Experimental results

Experiment gives NiSb (breithauptite, niccolite type, P63/mmc, 4 atoms per cell, 298 K, X-ray diffraction) a cell volume V of 69 Å³.
Experiment gives HfZn2 (MgNi2 type (C36), P63/mmc, 24 atoms per cell) a cell volume V of 394 Å³.
Experiments find that Rb3V2Br9 (Cs3Cr2Cl9 type, P63/mmc, 28 atoms per cell, neutron powder diffraction) has a cell volume V of 870 Å³.
Experiments find that NbC (Fm-3m, 8 atoms per cell) has a cell volume V of 88 Å³.
Experiments find that Li2Se (Fm-3m, Z = 4, diffraction) has a cell volume V of 216 Å³.
Experiments find that Fe3B7ClO13 (R3c, hexagonal axes, 144 atoms per cell, diffraction) has a cell volume V of 1360 Å³.
Experiment gives MgCe (CsCl type, Pm-3m, 2 atoms per cell, X-ray diffraction) a cell volume V of 60 Å³.
Experiments find that C2H3O2N2 (P-1, Z = 4, 293 K, diffraction) has a cell volume V of 359 Å³.
Experiments find that SrTeO3 (C2, Z = 24, 295 K, diffraction) has a cell volume V of 2150 Å³.
Experiment gives TiSb2 (I4/mcm, Z = 4, 293 K, diffraction) a cell volume V of 257 Å³.
Experiment gives K2TiGe3O9 (P-3c1, Z = 6, diffraction) a cell volume V of 1230 Å³.
Experiment gives CaTiN2 (Pmn21, 8 atoms per cell, 293 K, diffraction) a cell volume V of 107 Å³.